First-principles data

| Crystal | Symmetry | Case | Method | Remark | Theoretical band gap [eV] | measured |
|---|---|---|---|---|---|---|
| ordered NbPtS3Te0.5Se0.5 | Cm | - | DFT (LDA) | - | 0.0 | - |
| Sc6Ni5Ir | Cmmm | - | DFT (r2SCAN) | - | 0.0 | - |
| In4BP2Sb3 | C2 | - | optB88-vdW | - | 0.0 | - |
| Li2MnGeSe4 | I-42m | parallel spins | hybrid DFT (HSE06) | - | 2.0 | - |
| ZrSe3 | P2_1/m | +1% [010] uniaxial strain | GFN1-xTB (tight binding) | doubtful: the gap is so narrow that the bands may be crossed or inverted | 0.1 | unstrained ZrSe3 (P21/m): band gap 1.1 eV (single crystal, 295 K, optical absorption) |
| alpha-MoO3 | - | - | hybrid DFT (HSE06) | - | 3.3 | band gap 2.9 eV (direct) |
| BaCoZnP | P4/nmm | - | hybrid DFT (HSE06) | - | 0.0 | - |
| Co2Ni13 | P-1 | - | DFT (r2SCAN) | - | 0.0 | - |
| In2S2Se | Cc | - | DFT-PBEsol | - | 0.9 | - |
| monoclinic LaVO4 | - | with r2SCAN cell and atomic positions | B3LYP | - | 5.4 | band gap 3.5 eV (monoclinic monazite, powder) |
| Zr4IrGa | I422 | - | hybrid DFT (HSE06) | - | 0.0 | - |
| V2Ni2Ga | Cmmm | - | DFT (r2SCAN) | - | 0.0 | - |